First-principles data

Task: estimate the r²SCAN result for monoclinic MnSc2Se4 (space group C2/m).
Answer: rms displacement along one axis at 298 K (Mn) 0.113 Å, rms displacement along one axis at 298 K (Sc) 0.092 Å and rms displacement along one axis at 298 K (Se) 0.088 Å

Q: What does r2SCAN+rVV10 give for monoclinic Na3LuAt6 (space group C2)?
A: The mean Bader charge (Na) is 0.85 e, the mean Bader charge (Lu) is 1.87 e and the mean Bader charge (At) is -0.74 e.

Task: estimate the DD-RSH-CAM result for the Ag_Ti defect in rutile (titanium(IV) oxide).
Answer: zero phonon line (hole capture at charge -3) 2.14 eV, relaxation energy (hole capture at charge -3) 0.82 eV, mean phonon energy (hole capture at charge -3) 76 meV, lower bound on the Huang Rhys factor (hole capture at charge -3) 10.9, classical barrier to nonradiative capture (hole capture at charge -3) 0.52 eV and emission peak if radiative (hole capture at charge -3) 1.31 eV

Q: What does r2SCAN0 give for β-K2SO4-type dibarium silicate?
A: The magnetic moment is 0.00 μB per atom.

Task: estimate the r²SCAN result for monoclinic Ta2Ir2SnGe (space group Pm).
Answer: hole mass (along b) 0.73 m_e, hole mass (at 4° from the normal to the bc plane) 0.82 m_e and hole mass (at 4° from c) 0.94 m_e

Task: estimate the r²SCAN result for hexagonal ScNi6Si4 (space group P-6m2).
Answer: mean interband ε2 from 800 to 2500 nm 33

Q: What does r2SCAN+rVV10 give for Na3Sb(10-10) [P63/mmc] deposited on Y2SiO5(11-1) [C2/c]?
A: The work of separation is 0.95 J/m², the shortest distance across is 2.20 Å and the interface dipole is 0.27 eV.

Task: estimate the r2SCAN+rVV10 result for monoclinic Sb2AsSe2 (space group C2/m) (temp. 600 K).
Answer: median speed (heat carriers along the best direction) 1.5 km/s and median lifetime (heat carriers along the best direction) 4.7 ps

Q: What does r²SCAN give for HoZnPO (space group P4/nmm)?
A: The volume is 16.1 Å³ per atom.

Q: What does r²SCAN give for Ca2PdIn8 (space group P4/mmm)?
A: The bulk modulus is 51 GPa.

Q: What does r²SCAN give for orthorhombic MnGe2 (space group Pmmm)?
A: The volume is 16.5 Å³ per atom.

Q: What does r²SCAN give for a neutral Ba vacancy in Ba2Au3AgGa4 (space group P-4m2) (30-atom cell, from the pure elements)?
A: The formation energy is 3.33 eV.

Q: What does r²SCAN give for tetragonal Hf2Rh (space group I4/mmm)?
A: The mean Bader charge (Rh) is -1.62 e.

Q: What does MN12-SX give for AuS (space group P21/c)?
A: The computed band gap is 1.19 eV.

Q: What does PBE give for hexagonal BiTeCl (bismuth tellurium chloride) (space group P63mc)?
A: The formation energy is -0.63 eV per atom.
In the lab, BiTeCl (P63mc) shows a formation enthalpy of -165 kJ/mol (at 298 K, from vapour pressures).

Q: What does PBEsol give for orthorhombic Ca5Ga2P4 (space group Cmce)?
A: The volume is 26.2 Å³ per atom.